{"formula": "ScZr5N4", "sg": "C2/m", "xc": "r2SCAN", "mean net atomic charge of Sc from Bader analysis [e]": 1.75, "mean net atomic charge of Zr from Bader analysis [e]": 1.22, "mean net atomic charge of N from Bader analysis [e]": -1.97}
{"formula": "Ca3O4Zn", "sg": "Cmmm, No. 65", "case": "-2.4% [001] uniaxial strain", "xc": "r²SCAN+D3(BJ)-ATM", "average volume per atom [Å³ per atom]": 12.5}
{"formula": "Mo (110)/Y2SiO5 (001) (X2 oxyorthosilicate structure) interface", "xc": "r²SCAN+rVV10 with HSE06 band edges", "electron Schottky barrier [eV]": 2.98}
{"formula": "Ta5Te2", "sg": "I4/mmm, No. 139", "case": "two-dimensional structure, 2-layer stack", "xc": "rVV10", "cleaving energy [J/m²]": 0.59}
{"formula": "CeRhSi2", "sg": "Cmcm, No. 63", "xc": "r2SCAN", "computed VBM–CBM gap [eV]": 0.00, "experiment": "band gap = 0 eV (a metal, no gap)"}
{"formula": "Se4TiZr", "sg": "P2/m, No. 10", "xc": "TM", "electronic density of states near the Fermi level (within about 0.4 eV) [states/eV per atom]": 0.238}
{"formula": "L12 Ir3Ti", "xc": "CHGNet 0.3.0 (machine-learned potential)", "frequency of the lowest Γ-point optical mode (negative values denote imaginary frequencies) [cm^-1]": 54.60}
{"formula": "B4Ni2Sc", "sg": "Immm, No. 71", "xc": "r2SCAN", "(ρλ)_max (worst transport axis) [×10⁻¹⁶ Ω m²]": 13.7, "current spin polarization [%]": 9}